Computed values

Q: What does DFT (r2SCAN) give for Co2Sn2Ge (P-6m2, #187)?
A: The mean atomic volume is 18 A^3/atom.

Q: What does DFT (r2SCAN) give for NaLiS (P4/nmm)?
A: The phonon cutoff frequency is 483 1/cm, the maximum ω_LO(Γ) is 482 1/cm, the DOS-weighted average phonon frequency ω_av is 240 1/cm, the Debye characteristic temperature from the first moment of the phonon spectrum is 461 K, the width of the largest phonon bandgap is 9 1/cm and the ZPVE is 44.6 meV/atom.

Task: estimate the r2SCAN+U result for CsCaTiF6 (C2/m, #12).
Answer: absolute value of eQV_zz/h at the calcium nucleus 3.13 MHz and highest ν_NQR(Ca) 0.657 MHz

Q: What does DFT (r2SCAN) give for delta-Ni2Al3 (calculated at 300 K) (remark: metallic, and in good metals electrons carry most of the heat; the lattice part leaves out scattering by electrons, so may be too high)?
A: The electronic thermal conductivity from the Wiedemann–Franz law at room temperature is 150 W/mK, the lattice contribution to the thermal conductivity is 14 W/mK, the isotopically pure lattice thermal conductivity is 14 W/mK, the lattice thermal conductivity at a grain size of 100 nm is 8.4 W/mK, the lattice component of thermal diffusivity is 5.1 mm²/s, the ρc_v is 2.68 MJ/(m³ K) and the anharmonic phonon linewidth as a percentage of phonon frequency (weighted by heat capacity) is 0.95.

Q: What does PET-OMat-S+D3(BJ) (machine-learned potential) give for CdMgHg2S3Se (Pm)?
A: The isotropic aggregate V_S is 1.646 km/s and the Debye temperature derived from elastic moduli is 187.4 K.

Task: estimate the r2SCAN+rVV10 result for a configurationally random alloy of Pt0.65Mo0.35Se2 (P-3m1, #164).
Answer: site-averaged size of the atomic-sphere spin moment on molybdenum 0.38 μB

Q: What does DFT (r2SCAN) give for Ba2Ni2Ga (C2/c, #15)?
A: The real part of the relative permittivity at 633 nm is -2.2 and the optical dielectric constant (imaginary part, 633 nm) is 16.

Q: What does hybrid DFT (HSE06) give for Mn3PS8 (R-3m)?
A: The calculated minimum vertical gap between the valence and conduction bands is 0.34 eV.

Q: What does r2SCAN+rVV10 give for C32H26N2O12 (P-1)?
A: The mean atomic volume is 9 A^3/atom.

Q: What does r2SCAN + spin-orbit coupling give for n-type conduction in HfZnPN (R-3m, #166) (remark: The undoped crystal's own electrons and holes change the coefficient by 10 μV/K or more up to 10¹⁹ per cm³ at 600 K and up to 10²⁰ at 900 K, and the second set's often at heavier doping and lower temperature too. Those values, of which some even have their sign reversed, hang on the gap, and on giving electrons and holes the same relaxation time. r2SCAN usually makes a gap too narrow. HSE06 gives these bands a gap of 0.78 eV)?
A: The S (300 K, doping 1e+18 cm⁻³) is -579 μV/K, the S (300 K, doping 1e+19 cm⁻³) is -384 μV/K, the S (300 K, doping 1e+20 cm⁻³) is -192 μV/K and the S (300 K, doping 1e+21 cm⁻³) is -39 μV/K.

Task: estimate the DFT (r2SCAN) result for TaW2 (Fmmm, #69).
Answer: absorption cross section per particle volume (C_abs/V) for a small sphere immersed in water, 400 to 700 nm 12 μm²/μm³ and absorption cross section per particle volume (C_abs/V) for a small sphere immersed in water, 700 to 1350 nm 4.5 μm²/μm³

Task: estimate the r2SCAN+U result for CsK2VF6 (P2_1/c, #14).
Answer: μ_0M_s 0.13 T

Task: estimate the DFT (r2SCAN) result for HfZrFeNi (F-43m).
Answer: R at λ = 450 nm 44 %, R at λ = 550 nm 50 %, R at λ = 633 nm 50 % and R at λ = 650 nm 49 %

Q: What does hybrid DFT (HSE06) give for MgPb4Te2S2Se (C2/m, #12)?
A: The enthalpy of formation is -0.6 eV atom⁻¹.

Q: What does DFT (r2SCAN) give for ScNi2Si2 (I4/mmm)?
A: The enthalpy of formation is -0.8 eV atom⁻¹.

Q: What does DFT (r2SCAN) give for Ca2Pt2Zn (C2/c, #15)?
A: The unscreened Drude ħω_p is 3.34 eV, the lowest bare plasma energy over all polarisations is 2.72 eV, the energy of the lowest plasmon mode is 10.76 eV, the LSPR quality factor −ε′/ε″ (λ = 633 nm) is 0.00, the solar absorptance α_s (opaque) is 46 % and the visible light transmittance of a 10 nm film is 35 %.

Task: estimate the r2SCAN+rVV10 result for monolayer MoSSe (S side down) on Ti(10-10) (remark: the sheet didn't stay whole).
Answer: energy per unit area to separate the interface into unrelaxed slabs 3.878 J/m², interface distance d 1.443 Å, contact work function 3.955 eV and vacuum level change (sheet-covered minus bare surface) 0.539 eV

Task: estimate the DFT (r2SCAN) result for a Pb_Sc center in zircon-type scandium orthovanadate (I4_1/amd, #141) (site fraction 1/6).
Answer: total magnetization of the cell 1 μB and largest local spin magnetic moment μ_spin 0.218 μB

Q: What does DFT (r2SCAN) give for LaOBr (P4/nmm)?
A: The incompressibility is 42 GPa.

Q: What does DFT (r2SCAN) give for LaRh2Si2 (I4/mmm, #139)?
A: The N(E_F) is 0.50 per eV per atom.

Q: What does hybrid DFT (HSE06) give for the Ba8Ni6N7(1 1 -1) surface (C2/c, #15) (terminated by half a plane of Ba over BaNi and N, from the bulk band edges)?
A: The surface ionization potential (IP) is 2.8 eV.

Task: estimate the DFT (r2SCAN) result for Ta2Cr3Al (R-3m, #166).
Answer: net spin moment 0.0 μB/atom

Task: estimate the hybrid DFT (HSE06) result for trirutile magnesium antimonate.
Answer: calculated minimum vertical gap between the valence and conduction bands 3.30 eV, ρ_calc 6.02 g/cm³ and decomposition energy ΔE_d (compound minus competing phases) -141 meV/atom
As measured, it has an optical gap of 4.3 eV (powder, optical) and a density of 5.7 g/cm³ (bystromite).

Q: What does r2SCAN+rVV10 with HSE06 band edges give for a CeO2(111)/Cu2MgSiSe4(010) heterostructure?
A: The hole barrier from the film into the substrate is -1.93 eV and the electron barrier from the substrate into the film is -0.567 eV.